## Mg2GeO4 (Fd-3m)
AFQMC on the volume (with the RPA's size correction) results
V_AFQMC: 10.05 Å3/atom
AFQMC volume correction: 0.3 %
auxiliary-field QMC bulk modulus B: 175 GPa
expt.: volume = 10.01 Å³/atom (diffraction), bulk modulus = 179 GPa (spinel, single crystal, 298 K, adiabatic)